First-principles data

r²SCAN predicts that BiIn12Sn3 in No. 123 has a volume of 27 Å³/atom. r2SCAN+rVV10 predicts that Mn2Rh in No. 139 has a volume of 14 Å³/atom. r²SCAN gives CaLaY4 in No. 12 a volume of 35 Å³/atom. r²SCAN predicts that LaNi6Sn6 in No. 71 has a volume of 17 Å³/atom. r²SCAN predicts that AlInN4Zn3 in No. 156 has a volume of 12 Å³/atom. r²SCAN gives Al2MnNi in No. 123 a volume of 13 Å³/atom. r²SCAN predicts that AlPd5Ta in No. 123 has a volume of 16 Å³/atom. r²SCAN gives CO2Ti6 in No. 58 a volume of 12 Å³/atom. SOGGA predicts that ordered Hg0.4Cd0.6S0.8Te0.2 in No. 160 (+2.25% biaxial strain parallel to (10-10)) has a volume of 27 Å³/atom. GGA-PBEsol predicts that AlTi2Zn in No. 123 has a volume of 15 Å³/atom. PET-MAD-S 1.6+D3(BJ) (machine-learned potential) gives delafossite CuO2Y in No. 166 a volume of 15 Å³/atom. GGA-PBEsol gives Mg3N2OZn in No. 123 a volume of 11 Å³/atom. r²SCAN gives titanite-type CaGe2O5 in No. 15 a volume of 11 Å³/atom. In experiments on CaGe2O5 (P1), the volume is 11.28 Å³/atom (diffraction). r²SCAN predicts that Ge3MoY in No. 194 has a volume of 19 Å³/atom. vdW-DF3-opt2 predicts that Zr2N2S in P63/mmc has a volume of 14 Å³/atom. In the lab, Zr2N2S (P63/mmc) shows a volume of 14.47 Å³/atom (diffraction). SOGGA gives AlBi2GaN5Sc in No. 8 a volume of 14 Å³/atom. r²SCAN predicts that Nb5Ti2 in No. 166 has a volume of 18 Å³/atom. r²SCAN gives Hg4Ra in No. 139 a volume of 30 Å³/atom. SCAN predicts that Fe3V in No. 221 (uniaxial [111] strain of -0.5%) (remark: doubtful) has a volume of 12 Å³/atom. r2SCAN+rVV10 predicts that C10H24Cl4CuN4S2 in P-1 has a volume of 10 Å³/atom. When C10H24Cl4CuN4S2 (P-1) is measured, the volume is 10.72 Å³/atom (293 K, diffraction). PET-MAD-S 1.6 (machine-learned potential) gives ordered Hf0.125Ti0.875O2 in No. 1 (uniaxial [001] strain of -1%) a volume of 11 Å³/atom. PET-OMat-S (machine-learned potential) gives CoFeMgSc3 in No. 139 a volume of 18 Å³/atom. MS-PBEl predicts that C2CrMoTaV in No. 99 (uniaxial [110] strain of +2%) has a volume of 12 Å³/atom. r2SCAN+rVV10 gives Br8In3K3Mg in No. 166 a volume of 36 Å³/atom.